Computed values

| crystal | space group | case | method | result | experiment |
|---|---|---|---|---|---|
| Ni5Cu4 | I4/mmm, No. 139 | - | MEAM (force field) | lowest zone-centre optic mode frequency (negative when imaginary) 158.5 cm-1 | - |
| CeUSbN2 | I4mm, No. 107 | - | r²SCAN | shear modulus G 47.6 GPa; Young's modulus E 120 GPa; Poisson ratio 0.26; volumetric mass density 9.04 g/cm^3; modulus of hydrostatic compression 79.9 GPa; elastic anisotropy (universal index) 1.3 | - |
| LiLa2VO6 | P-1, No. 2 | - | r²SCAN | average LO phonon energy 55 meV | - |
| LiMoRuGa | F-43m, No. 216 | - | r²SCAN | Li RMS displacement per axis at 298 K 0.096 Å; Mo RMS displacement per axis at 298 K 0.057 Å; Ru RMS displacement per axis at 298 K 0.059 Å; Ga RMS displacement per axis at 298 K 0.070 Å | - |
| wurtzite-derived beryllium silicon nitride | - | -0.75% biaxial strain in the (001) plane | HSE06 | calculated band gap 6.46 eV | - |
| La8C3NCl4 | R-3m, No. 166 | - | r²SCAN | reflectivity for light of wavelength 450 nm 20 %; reflectivity for light of wavelength 550 nm 17 %; reflectivity for light of wavelength 633 nm 23 %; reflectivity for light of wavelength 650 nm 25 % | - |
| Ca3Mg3In2Ga | P-62m, No. 189 | - | r²SCAN | reflectivity for light of wavelength 450 nm 62 %; reflectivity for light of wavelength 550 nm 59 %; reflectivity for light of wavelength 633 nm 66 %; reflectivity for light of wavelength 650 nm 66 % | - |
| CaIn2O4 (calcium indate) | Fd-3m, No. 227 | -2.4% biaxial strain in the (001) plane | HSE06 | lowest zone-centre optic mode frequency (negative when imaginary) 92.03 cm-1 | - |
| La6SbP2Te3(20-1) surface | C2/m, No. 12 | outermost layer half a plane of Te, subsurface 3 La | r2SCAN+rVV10 | work function 4.39 eV | - |
| HfAu | P4/nmm, No. 129 | - | PET-OMat-S (machine-learned potential) | atomic volume 19.6 Å³/atom | - |
| B1 silicon carbide | - | - | SevenNet-l3i5 (machine-learned potential) | atomic volume 8.3 Å³/atom | SiC (R3m): volume 10.33 Å³/atom (diffraction) |
| VMoO5 (vanadyl molybdate) | P4/n, No. 85 | - | LDA | formation enthalpy -2.38 eV per atom | - |
| Ca2ZnAs2 | Cmc21 | at 300 K | r²SCAN | ω at 50% κ_ph accumulation (100 nm grains) 61 cm-1; ω at 90% κ_ph accumulation (100 nm grains) 156 cm-1 | - |
| Ca9Sb3N2 | P-3m1, No. 164 | - | r2SCAN+rVV10 | ρλ product along the least favorable axis 58.9 ×10⁻¹⁶ Ω m² | - |
| Mn3Fe2RhAs3 | Amm2 | - | r²SCAN | atomic volume 13.9 Å³/atom | - |
| Cs2AlP3O10 | P21/c, No. 14 | - | r²SCAN | bulk modulus divided by modulus of rigidity 1.74; longitudinal speed of sound 3.97 km s⁻¹; transverse sound velocity 2.26 km s⁻¹; v_m 2.52 km s⁻¹; Debye temperature θ_D 295 K; minimal lattice thermal conductivity (k_min) 0.73 W m⁻¹ K⁻¹ | - |